Calculated properties

Cs2K4Pd3C6 (#20)
functional: r2SCAN
average volume per atom: 25.9 Å³/atom

Hf3Pt2SSe9 (P3m1), +0.5% uniaxial strain along [1-100]
functional: rVV10
average volume per atom: 24.3 Å³/atom

Mn3Ge2 (#166)
functional: r2SCAN
average volume per atom: 15.1 Å³/atom

HgBeTe2 (#122)
functional: r2SCAN
average volume per atom: 28.2 Å³/atom

ZnAl2SiN4 (P21)
functional: r2SCAN
average volume per atom: 10.3 Å³/atom

Ca2VO3 (#71), uniaxially strained by +1.6% along [010]
functional: HISS
average volume per atom: 12.4 Å³/atom

pyrophyllite dehydroxylate (Al2Si4O11)
functional: HSE06+D3(BJ)
average volume per atom: 12.7 Å³/atom
experimental value: volume 13.02 Å³/atom (diffraction)

In3Al3Sb2As4 (#156), under an applied pressure of 2 GPa
functional: r2SCAN+D4
average volume per atom: 26.7 Å³/atom

LaBr2Cl (Cmcm)
functional: HISS
average volume per atom: 33.1 Å³/atom

Mg4La4N4S3O (#8)
functional: r2SCAN
average volume per atom: 19.1 Å³/atom

C10H20Cl3NbO2 (#2)
functional: r2SCAN+rVV10
average volume per atom: 9.6 Å³/atom

Tl3Mg2Cl7 (#65)
functional: r2SCAN+rVV10
average volume per atom: 24.9 Å³/atom

HgZn5S6 (#21)
functional: r2SCAN
average volume per atom: 20.5 Å³/atom

Li3Mn2N2 (Pmma)
functional: r2SCAN
average volume per atom: 12.1 Å³/atom

BaGaAlSe4 (#125)
functional: r2SCAN
average volume per atom: 29.3 Å³/atom

Rh6IrAl (#123)
functional: r2SCAN
average volume per atom: 13.8 Å³/atom

La4SeS5 (Immm)
functional: r2SCAN+rVV10
average volume per atom: 28.8 Å³/atom

Sr4Ca3Ag2 (#12)
functional: r2SCAN
average volume per atom: 41.5 Å³/atom

LiZn8Zr9N18 (#156)
functional: r2SCAN
average volume per atom: 12.3 Å³/atom

Nb3Au (#123)
functional: OFR2
average volume per atom: 17.5 Å³/atom
experimental value: Nb3Au (Pm-3n): volume 17.66 Å³/atom (diffraction)

C8H20AuClN4O2 (C2/c)
functional: r2SCAN+rVV10
average volume per atom: 8.8 Å³/atom

Al4CO4 (#36), uniaxially strained by +2.25% along [001]
functional: CHGNet 0.3.0 (machine-learned potential)
average volume per atom: 12.7 Å³/atom
experimental value: unstrained Al4CO4 (Cmc21): volume 12.46 Å³/atom (diffraction)

Sc5In (Cm)
functional: r2SCAN
average volume per atom: 24.0 Å³/atom

MoC (Cmcm), at 12 GPa
functional: r2SCAN-L
average volume per atom: 10.6 Å³/atom

CoWAs2 (#194)
functional: LDA
average volume per atom: 14.5 Å³/atom

ordered In0.2Ga0.4Al0.4Sb (#8)
functional: PBEsol
average volume per atom: 29.9 Å³/atom

ordered Y2BiSb0.5As0.5 (#10)
functional: r2SCAN+rVV10
average volume per atom: 29.0 Å³/atom

BaB4Se7 (#31)
functional: r2SCAN
average volume per atom: 19.9 Å³/atom

Pb12O17 (#1)
functional: r2SCAN
average volume per atom: 17.8 Å³/atom

LaIrZn (#74)
functional: HSE12s
average volume per atom: 19.4 Å³/atom

α-SnS (Pnma)
functional: PET-OMAD-S (machine-learned potential)
remark: doubtful: it relaxed to a cell whose proportions differ from the given one's by over 8%
average volume per atom: 23.2 Å³/atom
experimental value: volume 24.31 Å³/atom (diffraction)

LuSc2F9 (#148)
functional: PBEsol
average volume per atom: 12.6 Å³/atom